The element astatine has a first ionization energy of 9.32 eV. Radon has a first ionization energy of 10.75 eV. The measured first ionization energy of francium is 4.07 eV. The first ionization energy of radium is 5.28 eV.